DFT results

| formula | symmetry | case | method | remark | calculated electronic band gap [eV] | experiment |
|---|---|---|---|---|---|---|
| C12H8AuN5O3 | C2, no. 5 | +1.5% biaxial strain in the (001) plane | LDA | - | 1.12 | - |
| ZrGa2 | P6/mmm, no. 191 | +1.5% shear strain between [0001] and [11-20] | SOGGA | - | 0.00 | - |
| MgZnSc4O8 | R3m, no. 160 | - | r2SCAN+D3(BJ)-ATM | - | 4.44 | - |
| PbThV2O8 | I-4m2 | - | HSE06 | - | 3.41 | - |
| Si3C | Cmcm, no. 63 | (001) surface, 10.0 Å film | rev-vdW-DF2 | - | 0.00 | - |
| Ca2MgTe3 | P63/mcm, no. 193 | - | DD-RSH-CAM with spin-orbit coupling | - | 2.20 | - |
| Sr0.257Ba0.743O2 | I4/mmm | random alloy | HSE06 | - | 4.17 | - |
| TiPSe | Immm, no. 71 | - | HSE06 | - | 0.00 | - |
| plumbic oxide (PbO2) | I4/m, no. 87 | - | DSH+SOC | - | 2.27 | PbO2 (β, P42/mnm): optical gap = 1.7 eV |
| Sr3MgRu2O9 | P-3m1, no. 164 | - | HSE06 | - | 2.57 | - |
| Ag2CuPSe4 | I-42m, no. 121 | - | HSE06 | - | 0.89 | - |
| chromium germanium tritelluride (CrGeTe3) | R-3, no. 148 | - | HSE06 | - | 0.83 | band gap = 0.6 eV (indirect, approximate) |
| Ag2AuInBr6 | R3 | - | HSE06 | - | 2.10 | - |
| lithium indium ditelluride (LiInTe2) | Pmc21, no. 26 | - | GW (G0W0 from r2SCAN) | - | 2.24 | LiInTe2 (chalcopyrite, I-42d): band gap = 1.46 eV |
| Sr4Ta4O13(O2) | Cm, no. 8 | - | r2SCAN+rVV10 | - | 3.05 | - |
| Nb12P7 | P-6, no. 174 | - | r²SCAN | - | 0.00 | - |
| Ca2FeTaO6 | P21/m, no. 11 | - | HSE06 | - | 3.44 | - |
| Y0.5Bi0.5VO4 | I41/amd | random alloy | HSE06 | - | 4.20 | undoped Y0.5Bi0.5VO4 (alloy, I41/amd): band gap = 2.7 eV (diffuse reflectance onset) |
| BaFeSbO6 | P312 | no spin | WC | - | 0.00 | - |
| Be2Si3CN4 | F222, no. 22 | - | HSE06 | - | 3.83 | - |
| InGaSSe2 | Cc, no. 9 | - | MN12-SX | - | 1.92 | - |
| La3Ni2Ge2 | Immm | - | PBEsol | - | 0.00 | - |
| Ag2AsS3 | Imm2, no. 44 | -3% biaxial strain in the (100) plane | HSE06 | doubtful: it relaxed to a cell whose proportions differ from the given one's by over 8% | 0.00 | - |
| Ge3Bi2Te6 | R-3m, no. 166 | - | HSE06 | - | 0.97 | band gap = 0.24 eV (0 K) |
| In2Ga3AlAs6 | P1, no. 1 | - | HSE06 | - | 1.26 | - |
| K4Al3Si3O12Cl | P-43n, no. 218 | - | HSE06 | - | 6.30 | - |
| MgBe2P2 | P-3m1 | - | PBEsol | - | 0.57 | - |
| KAgScBr6 | C2, no. 5 | - | HSE06 | - | 1.12 | - |
| C26H36Cd2N2S6 | P-1, no. 2 | - | HSE06 | - | 3.57 | - |
| Cs2RbVOF5 | I4mm, no. 107 | - | HSE06 | - | 4.16 | - |
| CeFeGeH2 | P63/mmc, no. 194 | - | HSE06 | - | 0.00 | - |
| Ca3MgMo4O16 | C2, no. 5 | +4.5% shear strain between [001] and [010] | TASK | - | 3.55 | - |